According to r²SCAN+U, Sr4LaFe4CrO15 in Cm has a formation enthalpy of -2.44 eV atom⁻¹.
According to r²SCAN's bands fitted to HSE06's (with spin-orbit coupling), LaPb4KSe6 in I41/amd, no. 141 (temperature: 600, bands: hse06, doping: 19) has a signed HSE06+SOC energy gap of the underlying bands (negative = overlap) of 0.92 eV.
According to r2SCAN, Pd2HfSc in P4/mmm, no. 123 has a magnitude of the Hf quadrupole coupling constant of 310 MHz, a maximum hafnium nuclear quadrupole resonance (NQR) frequency of 66.5 MHz, a Vzz at the Pd nucleus of 1.74 ×10²¹ V/m², a η of the EFG at Pd of 0.90, a magnitude of the Pd quadrupole coupling constant of 27.7 MHz and a maximum palladium nuclear quadrupole resonance (NQR) frequency of 7.46 MHz.
According to r2SCAN, Ba2K3F8 in Cmmm, no. 65 has a μ_0M_s of 0.047 T and a spin polarization P at the Fermi energy of -100 %.
At the HSE06 level, Pb3SnS4 in R-3m (+2.4% biaxial strain in the (0001) plane, other dimensions held) shows a calculated E_gap of 0.58 eV.
At the r²SCANh level, ordered Sn0.25Ge0.75S in R3, no. 146 (remark: without LO-TO splitting) shows a highest optical phonon frequency at Γ of 299 1/cm.
According to r2SCAN, Pd4La2As3P in P-4m2, no. 115 has a DOS(EF) of 0.30 per eV per atom.
According to r²SCAN+rVV10, NdPdBi in F-43m has a rigidity modulus of 41.4 GPa, a modulus of elasticity of 107 GPa, a Poisson's coefficient ν of 0.29, a density ρ of 9.77 g/cc, a bulk modulus (K) of 85.5 GPa and a universal anisotropy factor AU of 0.03.
At the r2SCAN level, HfTaN in P3m1 (on the lattice of HfZrN) shows a softest optical mode frequency at q = 0 (negative if unstable) of 82.14 1/cm, a phonon-induced electrical resistivity parallel to the basal plane at room temperature of 43.37 μΩ·cm, a phonon-limited resistivity along the c axis at room temperature of 26.95 μΩ·cm, an electron-phonon coupling strength λ of 0.319 and an electronic mean free path at room temperature of 7.871 nm.
At the r2SCAN level, Ti2CuIn in P4/mmm shows an imaginary dielectric function ε2 (interband only) at 0.5 eV of 27, an imaginary dielectric function ε2 (interband only) at 0.75 eV of 30, an imaginary dielectric function ε2 (interband only) at 1 eV of 39, an imaginary dielectric function ε2 (interband only) at 1.25 eV of 26, an imaginary dielectric function ε2 (interband only) at 1.5 eV of 19 and an imaginary dielectric function ε2 (interband only) at 2 eV of 20.
According to r²SCAN+rVV10, CsAgCdTe2 in I-4m2 has a K/G of 2.64, a longitudinal sound velocity of 2.51 km/s, a transverse wave speed cT of 1.26 km/s, an average sound velocity of 1.41 km/s, a T_Debye of 131 K and a minimum lattice thermal conductivity of 0.27 W m⁻¹ K⁻¹.
At the PBEsol level, Al2Ga2InAs5 in I-4m2, no. 119 (remark: doubtful) shows a mean high-frequency relative permittivity of 12.36, an average κL at room temperature of 17.04 W m⁻¹ K⁻¹, an in-plane (⊥ c) lattice thermal conductivity at room temperature of 20.36 W m⁻¹ K⁻¹, a mean phonon thermal conductivity κph at room temperature, excluding phonon-isotope scattering of 17.14 W m⁻¹ K⁻¹ and a n_avg (long-wavelength limit, mean over directions) of 3.515.
According to r2SCAN, GaAg2Ca5 in I4/mcm, no. 140 has an imaginary dielectric function ε2 (interband only) at 0.5 eV of 68, an imaginary dielectric function ε2 (interband only) at 0.75 eV of 47, an imaginary dielectric function ε2 (interband only) at 1 eV of 35, an imaginary dielectric function ε2 (interband only) at 1.25 eV of 27, an imaginary dielectric function ε2 (interband only) at 1.5 eV of 17 and an imaginary dielectric function ε2 (interband only) at 2 eV of 9.5.
At the r2SCAN level, Sr3MgSiN4 in Pnna (remark: without LO-TO splitting) shows a highest optical phonon frequency at Γ of 771 1/cm.
According to r2SCAN, Cu12Ga3Al in P4/mmm has a maximum ρλ over the transport axes of 8.14 ×10⁻¹⁶ Ω m².
At the r2SCAN level, In5La in Immm, no. 71 shows a rigidity modulus of 22.8 GPa, a modulus of elasticity of 59.5 GPa, a Poisson's coefficient ν of 0.31, a density ρ of 7.38 g/cc, a bulk modulus (K) of 50.8 GPa and a universal anisotropy factor AU of 0.53.
According to PBEsol, cupric oxide in P42/mmc, no. 131 (remark: without LO-TO splitting) has a highest optical phonon frequency at Γ of 538 1/cm. Experimentally, CuO (monoclinic (tenorite), C2/c) has a highest zone-centre phonon of 625 cm⁻¹ (powder, 300 K, Raman spectroscopy).
At the r²SCAN+rVV10 level, TiPu3Tl4S8 in R-3m, no. 166 shows a formation enthalpy of -1.41 eV atom⁻¹.
At the r²SCAN+U level, vanadium dioxide in P-1, no. 2 shows a log-log slope of magnetic moment versus volume of 0.49 and a bulk modulus (K) of 118 GPa. When VO2 (monoclinic M1, P21/c) is measured, the bulk modulus is 213 GPa (300 K, high-pressure powder XRD).
According to SevenNet-l3i5 (machine-learned potential), CdNa2SiSeTe3 in Cm, no. 8 has a softest optical mode frequency at q = 0 (negative if unstable) of 43.08 1/cm.
At the r2SCAN level, PuPtCdO6 in P-31c, no. 163 shows a formation enthalpy of -1.64 eV atom⁻¹.
According to HSE06, CdSnMg2O4 in Pmm2 (remark: doubtful: it includes the strain energy of another functional's geometry) has a formation enthalpy of -1.64 eV atom⁻¹.
At the HSE06 level, V4SrCs2O12 in P4/mmm, no. 123 shows a high-frequency relative permittivity of 2.98, a refractive index n of 1.73, a refractive index anisotropy (Δn) of 0.011, an optical reflectivity at photon energies below Eg of 0.071 and a clamped-ion polarisability of 33.4 Å³ per formula unit.
According to HSE06, TaHfScO6 in P-31c, no. 163 (under biaxial strain of -0.75% in the (0001) plane) has an average volume per atom of 12.0 Å3/atom.
According to r2SCAN, TlAg2La3 in P-3m1, no. 164 has a magnetic moment per atom of 0.07 μB per atom.
According to r2SCAN, Zn3BeS4 in P-43m has an energy above the ground-state hull of 20 meV/atom, a cohesive energy of 3.53 eV atom⁻¹ and a density ρ of 3.80 g/cc.
According to r2SCAN, TaNi2 on ZnTe(110) has a γ_int of 1.19 J m-2.
At the r²SCAN with HSE06 band edges level, interstitial H in Ge3Si13 in P1 (in the growth that favours it most) shows a formation energy (charge +1, Fermi level at VBM) of 1.57 eV, a formation energy (charge 0, Fermi level at VBM) of 2.46 eV and a formation energy (charge -1, Fermi level at VBM) of 2.94 eV.
According to r²SCAN+rVV10, CuK2HCl6 in P21/c, no. 14 has an energy above the ground-state hull of 28 meV/atom, a cohesive energy of 2.92 eV atom⁻¹ and a density ρ of 2.43 g/cc.
At the r2SCAN level, NiMgLaGe2 in P4/nmm, no. 129 shows a maximum ρλ over the transport axes of 73.6 ×10⁻¹⁶ Ω m².
According to r2SCAN, Al3Cu4Ru in P3m1, no. 156 has a DOS near EF (about ±0.2 eV) of 0.435 states/eV per atom.
At the r2SCAN level, Al2Co2Si in P-3m1, no. 164 shows a mean Bader charge on cobalt atoms of -1.94 e, a mean Bader charge on aluminum atoms of 1.90 e and a mean Bader charge on silicon atoms of 0.09 e.